{"formula": "AlVO4", "sg": "C2/m", "case": "interstitial O, in the growth that favours it most", "xc": "r2SCAN with HSE06 band edges", "formation energy with Fermi level in mid gap [eV]": 3.06}
{"formula": "P-3m1 Ta2C(01-11) on Pm-3m NbO(100)", "xc": "r2SCAN+rVV10", "work of separation [J/m²]": 4.32, "shortest distance across [Å]": 2.25, "contact potential [eV]": 1.09}
{"formula": "La1 Ni2 Zn2", "sg": "#139", "xc": "r²SCAN", "interband ε2 (0.5 eV)": 81, "interband ε2 (0.75 eV)": 57, "interband ε2 (1 eV)": 28, "interband ε2 (1.25 eV)": 23, "interband ε2 (1.5 eV)": 24, "interband ε2 (2 eV)": 21}
{"formula": "Ba2 Pt1 Zn2 (100) surface", "sg": "#12", "case": "outermost layer Ba, subsurface Zn, Pt and Zn", "xc": "r²SCAN", "work function [eV]": 2.21}
{"formula": "Mn3O(SeO3)3", "sg": "C2/m", "xc": "HSE06", "calculated least direct gap [eV]": 2.40}
{"formula": "Ni5 Pd1 Sb1 Te2", "sg": "#107", "xc": "r²SCAN", "shear modulus [GPa]": 34.2, "Young's modulus [GPa]": 93.0, "Poisson ratio": 0.36, "density [g/cm³]": 8.87, "hydrostatic bulk modulus [GPa]": 110, "universal anisotropy index": 0.44}
{"formula": "HfZrCSe", "sg": "P-6m2", "xc": "r²SCAN", "resistivity times mean free path along worst axis [×10⁻¹⁶ Ω m²]": 59.1}
{"formula": "Ba1 Tl2", "sg": "#194", "xc": "r2SCAN with spin–orbit coupling", "remark": "The undoped crystal's own electrons and holes change the coefficient by 10 μV/K or more up to 10²⁰ per cm³ at 300 K, up to 10²⁰ at 600 K and up to 10²¹ at 900 K, and the second set's often at heavier doping and lower temperature too. Those values, of which some even have their sign reversed, hang on the overlap, and on giving electrons and holes the same relaxation time. r2SCAN can close a real gap. HSE06 gives these bands no gap", "undoped conductivity over relaxation time (a, 300 K) [×10¹⁸ per Ω m s]": 39, "undoped conductivity over relaxation time (a, 600 K) [×10¹⁸ per Ω m s]": 46, "undoped conductivity over relaxation time (a, 900 K) [×10¹⁸ per Ω m s]": 53, "undoped conductivity over relaxation time (c, 300 K) [×10¹⁸ per Ω m s]": 23, "undoped conductivity over relaxation time (c, 600 K) [×10¹⁸ per Ω m s]": 31, "undoped conductivity over relaxation time (c, 900 K) [×10¹⁸ per Ω m s]": 40}
{"formula": "Al9 Fe2 La1", "sg": "#191", "xc": "r2SCAN with spin–orbit coupling", "magnetic anisotropy constant [MJ/m³]": 0.075, "magnetic anisotropy energy [meV per magnetic atom]": 0.049}
{"formula": "Co5 Fe3 Pt1", "sg": "#44", "xc": "GGA-PBEsol", "mean distance from Fe to its 12 nearest neighbours [Å]": 2.519}
{"formula": "amorphous Al–Ti–Hf–O (15.4 at.% Al, 12.9 at.% Ti, 7.5 at.% Hf and 64.1 at.% O)", "xc": "r2SCAN+rVV10", "remark": "a learned potential made the glass", "Cahill-Pohl minimum thermal conductivity at 300 K [W/(m K)]": 1.2, "Cahill-Pohl minimum thermal conductivity at high temperature [W/(m K)]": 1.5, "longitudinal speed of sound [km/s]": 6.32, "transverse speed of sound [km/s]": 3.38}
{"formula": "O2 Sn1", "sg": "#136", "case": "V_{Sn}-mediated Al_{Sn} diffusion, rutile, q = -5", "xc": "HSE06", "remark": "The guest and the vacancy have formal charges of one sign, so they may repel, and be kept together only by the definition", "migration barrier (in all three dimensions) [eV]": 1.89, "top of the highest hop in which the guest moves [eV]": 1.89}
{"formula": "Mg6ZnAl", "sg": "Amm2", "xc": "r²SCAN", "calculated band gap [eV]": 0.00}
{"formula": "cubic ZnS(110)/tetragonal CuAlS2(110) interface", "xc": "r2SCAN+rVV10", "valence offset (film less substrate) [eV]": -0.97}
{"formula": "Ga2 Mg2 Se5", "sg": "#164", "case": "temperature: 600 K", "xc": "r2SCAN+rVV10", "median free path (heat carriers) [nm]": 14, "median speed (heat carriers) [km/s]": 2.1, "median lifetime (heat carriers) [ps]": 7.0}
{"formula": "ordered Sn0.5Ge0.5S", "sg": "#31", "xc": "r2SCAN+rVV10", "nearest neighbours (Ge–S) [Å]": 2.43, "nearest neighbours (Sn–S) [Å]": 2.61}
{"formula": "AgGaCl5", "sg": "C2/c", "xc": "HSE06", "calculated least direct gap [eV]": 1.50}
{"formula": "Ag5 Zn1", "sg": "#167", "xc": "r²SCAN", "colour CIELAB (L*)": 96, "colour CIELAB (a*)": -2, "colour CIELAB (b*)": 5, "colour CIELAB (C*)": 6}
{"formula": "Ca5ZnO6", "sg": "C2/m", "case": "La on Ca's site, site 4h at 0 0.17 0.5, in the growth that favours it most", "xc": "r2SCAN with HSE06 band edges", "formation energy with Fermi level in mid gap [eV]": 0.09}
{"formula": "V4W2Ga3C3", "sg": "C2/c", "xc": "r²SCAN", "field gradient Vzz (W) [×10²¹ V/m²]": 7.05, "field gradient's asymmetry (W)": 0.01}
{"formula": "Ge2 O8 Pa1 Pu1", "sg": "#119", "xc": "r²SCAN", "energy above hull [meV/atom]": 54, "cohesive energy [eV/atom]": 6.13, "density [g/cm³]": 7.57, "formation energy with spin-orbit coupling [eV/atom]": -2.790}
{"formula": "Cs1 Ge1 Sb1", "sg": "#156", "xc": "r2SCAN with spin–orbit coupling", "valence spin splitting [meV]": 230, "conduction spin splitting [meV]": 79}
{"formula": "As2 Ca1 O8 Rb3", "sg": "#12", "xc": "r²SCAN", "electrons per atom (filled shells, Rb 4p)": 6.0, "band centre from the valence band top (filled shells, Rb 4p) [eV]": -8.43, "electrons per atom (filled shells, As 4s)": 0.5, "band centre from the valence band top (filled shells, As 4s) [eV]": -7.38, "electrons per atom (filled shells, As 4p)": 1.2, "band centre from the valence band top (filled shells, As 4p) [eV]": -3.90}
{"formula": "cubic Cu3TaS4(100)/cubic LuN(100)", "xc": "r2SCAN+rVV10", "shortest distance across [Å]": 1.86}
{"formula": "ordered BaMg0.5Zn0.5Ag3", "sg": "#12", "xc": "r²SCAN", "energy of formation [eV/atom]": -0.14}
{"formula": "Ga1 N3 Zr4", "sg": "#221", "xc": "r²SCAN", "volume [Å³/atom]": 14.1}
{"formula": "Ag1 La5 S8", "sg": "#82", "xc": "r²SCAN", "electronic permittivity": 7.36, "ionic permittivity": 20.8, "refractive index": 2.71, "birefringence": 0.018, "reflectance below the gap": 0.213, "electronic polarisability [Å³ per formula unit]": 54.0}
{"formula": "Cd2 Cl6 Pb1", "sg": "#162", "xc": "a hybrid's calculation of manganese's light (HSE06 ΔSCF on r2SCAN+U's structure, scaled to measurement)", "energy of Mn²⁺'s emission [eV]": 1.996}
{"formula": "Ba3Zr2O6", "sg": "I4/mmm", "xc": "r²SCAN", "electrons per atom (filled shells, Ba 5p)": 5.9, "band centre from the Fermi level (filled shells, Ba 5p) [eV]": -14.48, "electrons per atom (filled shells, Zr 4d)": 2.0, "band centre from the Fermi level (filled shells, Zr 4d) [eV]": -5.57, "electrons per atom (filled shells, O 2p)": 5.1, "band centre from the Fermi level (filled shells, O 2p) [eV]": -5.50}
{"formula": "Al1 In2 Zr1", "sg": "#139", "case": "neutral zirconium-on-indium antisite defect, simulation box of 36 atoms", "xc": "r²SCAN", "mean outward shift of the defect site's first shell of neighbours [Å]": -0.013, "largest shift of a host atom [Å]": 0.059}
{"formula": "Ga1 Mg1", "sg": "#166", "measured": "Ga1 Mg1 (I41/a): volume 19.16 Å³/atom (diffraction)", "xc": "PBEsol+SOC", "volume [Å³/atom]": 18.9}
{"formula": "ordered LaMg0.5Zn1.5In2", "sg": "#115", "xc": "r²SCAN", "states at the Fermi level per eV per atom of its element (La 5d)": 0.57, "states at the Fermi level per eV per atom of its element (La 4f)": 0.080, "states at the Fermi level per eV per atom of its element (Zn 3d)": 0.009, "states at the Fermi level per eV per atom of its element (In 5s)": 0.025, "states at the Fermi level per eV per atom of its element (In 5p)": 0.32}